Calculated properties

- Ca2Nb2O7 (C2/m), at 600 K: r²SCAN lattice component of thermal conductivity (κl) 2.6 W m⁻¹ K⁻¹, lattice thermal conductivity κl in the absence of isotopic disorder 2.6 W m⁻¹ K⁻¹, polycrystalline lattice thermal conductivity (100 nm grain size) 2.2 W m⁻¹ K⁻¹, lattice heat diffusivity 1.1 mm²/s, heat capacity at constant volume (Cv) 2.39 MJ/(m³ K), specific-heat-weighted anharmonic phonon linewidth in percent of frequency 6.6
- GaAs (gallium monoarsenide), N–Zn defect pair (N_As–Zn_Ga): r²SCAN lowest total energy found for defects 4.7 Å apart minus that of the nearest pair in the -1 charge state 0.27 eV
- Al2Cu4FeZn (P4/mmm): r²SCAN mass density 7.13 g/cm³
- CaMnO6Sr3 (R-3c): r2SCAN+U me* (∥ ab) 6.0 m0, me* along c 6.4 m0
- Ag2Br9Rb3V (P-3m1): r2SCAN+U+rVV10 ΔEf -1.21 eV atom⁻¹
- CoGeLaN (P4/nmm): r²SCAN average volume per atom 18.2 Å3/atom
- CaNi2O6Ru (R3): r2SCAN+U elastic stiffness constant C15 11.2 GPa
- As4BeMgSn2 (I-4): HSE computed min. direct gap 1.236 eV
- NiRhP (P4/nmm), electrons: r2SCAN with spin–orbit coupling (remark: The undoped crystal's own electrons and holes change the coefficient by 10 μV/K or more up to 10²¹ per cm³ at 300 K, up to 10²¹ at 600 K and up to 10²¹ at 900 K, and the second set's often at heavier doping and lower temperature too. Those values hang on the overlap, and on giving electrons and holes the same relaxation time. r2SCAN can close a real gap) S at carrier concentration 1e+18 cm⁻³ and T = 600 K -11 uV/K, S at carrier concentration 1e+19 cm⁻³ and T = 600 K -11 uV/K, S at carrier concentration 1e+20 cm⁻³ and T = 600 K -11 uV/K, S at carrier concentration 1e+21 cm⁻³ and T = 600 K -11 uV/K
- AgPtSr3 (P21/c): r²SCAN Fermi-level density of states 0.51 per eV per atom
- CsBa2Ti2F11 (I-4m2): r2SCAN+U shifted to the HSE06 gap direct absorption edge (α = 1 μm⁻¹) 3.26 eV, computed optical absorption onset relative to Eg 0.02 eV, direct absorption edge (α = 10 μm⁻¹) 3.32 eV, optical absorption coefficient for vertical transitions at a wavelength of 589 nm 0.00 per μm, ideal solar conversion efficiency of a 0.5 micron thick PV cell without phonon-assisted absorption 1.1 %
- CaCoF7Sr(100) surface (Pnma), outermost layer F, subsurface CaF4, from the bulk band edges: r2SCAN+U E_vac − E_CBM 5.92 eV
- AgCuZr (P-6m2): r²SCAN unscreened free-carrier plasma energy ħω_p 4.99 eV, lowest of the three principal unscreened plasma energies 4.60 eV, lowest bulk plasmon energy 12.28 eV, −ε′/ε″ (633 nm) 0.38, αs (opaque sample) 37 %, T_vis of a 10 nm film 18 %
- Al9Mg2Y (R-3m): r²SCAN unscreened free-carrier plasma energy ħω_p 6.00 eV, lowest of the three principal unscreened plasma energies 5.89 eV, lowest bulk plasmon energy 14.49 eV, −ε′/ε″ (633 nm) 0.69, αs (opaque sample) 21 %, T_vis of a 10 nm film 11 %
- La3AlO6 (Cmc21), N on O's site, site 4a at 0 0.45 0.69: r2SCAN with HSE06 band edges (remark: further charges may be stable) 0–0 transition energy for electron capture starting from charge state 0 3.37 eV, relaxation energy for electron capture in charge state 0 1.19 eV, average phonon energy for electron capture in charge state 0 51 meV, Huang–Rhys factor S (lower bound, electron capture, q = 0) 23.6, emission maximum assuming radiative electron capture by a center of charge 0 2.17 eV
- La4PtTe2Se (P2/m): r2SCAN+rVV10 elastic stiffness constant C11 94.8 GPa, elastic stiffness constant C12 39.8 GPa, elastic stiffness constant C13 44.5 GPa, elastic stiffness constant C22 106 GPa, elastic stiffness constant C23 51.2 GPa, elastic stiffness constant C33 91.0 GPa
- Br2FMnTl (P4/mmm): HSE computed minimum vertical gap between the valence and conduction bands 2.80 eV, computed band gap including spin-orbit coupling 2.47 eV
- Nb3Ta13 (Amm2), neutral Ta vacancy (V_Ta) (site 3 of 7), 32-atom cell, Ta-rich: r²SCAN defect formation energy 2.93 eV
- Cl6Eu2K (P-31m): r2SCAN+rVV10 Bader partial charge averaged over K sites 0.88 e, Bader partial charge averaged over Eu sites 1.86 e, Bader partial charge averaged over Cl sites -0.77 e
- InRb3S3 (C2/m): r2SCAN+rVV10 K/G 2.62, speed of longitudinal sound waves 3.14 km s⁻¹, shear wave velocity 1.58 km s⁻¹, average acoustic velocity 1.77 km s⁻¹, Debye temperature TD 164 K, theoretical minimum κL 0.34 W m⁻¹ K⁻¹
- amorphous Hf64Si22Zr14 oxide: r2SCAN+rVV10 (remark: a learned potential made the glass; this method failed its lab check; its conductivities tend to be low) thermal conductivity (Allen-Feldman, 600 K) 0.893 W m⁻¹ K⁻¹
- beta-MgPd3: r²SCAN unscreened free-carrier plasma energy ħω_p 6.10 eV, −ε′/ε″ (633 nm) 0.30, αs (opaque sample) 32 %, T_vis of a 10 nm film 26 %, average interband ε₂ between 800 and 2500 nm 31
- MoO4Ta (I41md): r2SCAN+U and HSE06 frequency of the highest polar LO mode 819 cm⁻¹
- Zr2Ag2GeSiAs2 (P-4m2): r²SCAN Zr 4d orbital occupancy per atom 3.1, occupied Zr 4d band centre relative to EF -2.91 eV, Ag 4d orbital occupancy per atom 9.8, occupied Ag 4d band centre relative to EF -5.52 eV, Ge 4s orbital occupancy per atom 1.4, occupied Ge 4s band centre relative to EF -8.93 eV
- CdCl4Sn (P2/m): HSE computed minimum vertical gap between the valence and conduction bands 4.01 eV, computed band gap including spin-orbit coupling 3.69 eV, computed lowest direct bandgap including spin-orbit interaction 3.96 eV
- Sc2TeO6 (scandium tellurate) (P42/mnm), Te vacancy (V_Te): r2SCAN with HSE06 band edges 300 K emission peak width (FWHM) for capture of a CBM electron by the -3 charge state 0.80 eV
- 2H-niobium(IV) selenide: r2SCAN+rVV10 unscreened free-carrier plasma energy ħω_p 1.57 eV, lowest of the three principal unscreened plasma energies 1.42 eV, lowest bulk plasmon energy 20.78 eV, αs (opaque sample) 66 %, T_vis of a 10 nm film 45 %, hyperbolic bandwidth 0.00 eV; vs lab value: plasma energy = 2.71 eV (in the basal plane, conductivity sum rule to 8)
- BeHgS2(110) surface (Pna21), outermost layer BeS, subsurface BeS, from the bulk band edges: HSE E_vac − E_CBM 4.12 eV
- N3SnZr4 (P63/mmc): r²SCAN shear modulus 108 GPa, Young's modulus 272 GPa, Poisson's ratio (μ) 0.26, mass density 7.45 g/cm³, bulk modulus under hydrostatic loading 189 GPa, A^U 0.03
- Co6NiRh (Amm2): r2SCAN with spin–orbit coupling spin-only magnetisation 1.70 T
- ZnSe/Zn0.6875Cd0.3125S0.4375Se0.5625 on GaAs(001): HSE06 with spin–orbit coupling conduction-band offset (second layer minus the first layer) -0.293 eV, valence-band offset (first layer minus the second layer) 0.194 eV, computed bandgap of the first layer 2.32 eV, computed bandgap of the second layer 2.22 eV
- Cs2Cu2S4Th(010) surface (Pnnm): r²SCAN E_surf 0.23 J/m²